formula; symmetry; method; result; experiment
La2Am; R-3m; DFT (r2SCAN); "maximum ρλ over the transport axes 23.8 ×10⁻¹⁶ Ω m²; transport spin polarization -26 %"; -
Ta2Rh9Zn; P4/mmm; DFT (r2SCAN); "EFG V_zz (Ta) -1.41 ×10²¹ V/m²; tantalum electric field gradient (EFG) asymmetry parameter 0.00; unsigned quadrupole coupling constant (QCC) of Ta 108 MHz; highest Ta NQR frequency 23.1 MHz; EFG V_zz (Zn) 1.24 ×10²¹ V/m²; zinc electric field gradient (EFG) asymmetry parameter 0.00"; -
FeNi12Sb3; P4/mmm; DFT (r2SCAN); "Fe spin moment magnitude (with SOC) 3.25 Bohr magnetons; net spin moment with SOC 6.41 μB per formula unit"; -
Zr2Co2Ni; Immm; vdW-DF3-opt2; cell volume per atom 14.8 Å^3/atom; -
SbGa5N5As; P3m1; rev-vdW-DF2; density of electronic states g(E) within roughly 0.4 eV on either side of the Fermi level 0.080 states/eV per atom; -
zero-dimensional perovskite Cs4PbBr6; R-3c; DFT-PBE; cell volume per atom 45.6 Å^3/atom; volume = 42.74 Å³/atom (293 K, diffraction)
KAlSe2 (301); I4/mcm; DFT (r2SCAN); surface formation energy 0.32 J/m²; -
ZrRuFeGe; F-43m; DFT (r2SCAN); formation energy per atom -0.36 eV per atom; -